Reported measurements

Q: What volume of the conventional unit cell has been measured for PuB6 (ThB6 type, Pm-3m, Z = 1)?
A: 69.58 Å³.

Task: give the experimental result for Mn3V2O8 (Cmce, 52 atoms per cell, 153 K, diffraction).
Answer: volume of the conventional unit cell 622.1 Å³

Q: What volume of the conventional unit cell has been measured for H5C5SNO3 (Pbca, 120 atoms per cell, 298 K, diffraction)?
A: 1231 Å³.

Q: What volume of the conventional unit cell has been measured for SrSnP (NbCrN type, P4/nmm, Z = 2)?
A: 168.8 Å³.

Q: What volume of the conventional unit cell has been measured for Mg2B2O5 (P21/c, 36 atoms per cell, diffraction)?
A: 342.4 Å³.

Task: give the experimental result for Ag3Te2Au (I4132, Z = 8, diffraction).
Answer: volume of the conventional unit cell 1118 Å³

Task: give the experimental result for KAg(CN)2 (P-31c, Z = 6, single crystal).
Answer: volume of the conventional unit cell 828.7 Å³

Q: What volume of the conventional unit cell has been measured for TbIn5Rh (P4/mmm, Z = 1, 293 K, diffraction)?
A: 157.4 Å³.

Q: What volume of the conventional unit cell has been measured for AgLi (cubic, Pm-3m, Z = 1)?
A: 31.98 Å³.

Task: give the experimental result for Cd2P2H10CCl2O11 (P-1, Z = 2, 120 K, diffraction).
Answer: volume of the conventional unit cell 627.8 Å³

Task: give the experimental result for Rb2C2O4 (Pbam, 16 atoms per cell, diffraction).
Answer: volume of the conventional unit cell 257.4 Å³

Q: What volume of the conventional unit cell has been measured for Zn3H10C2S4N2O12 (C2/c, Z = 4, 296 K, diffraction)?
A: 1435 Å³.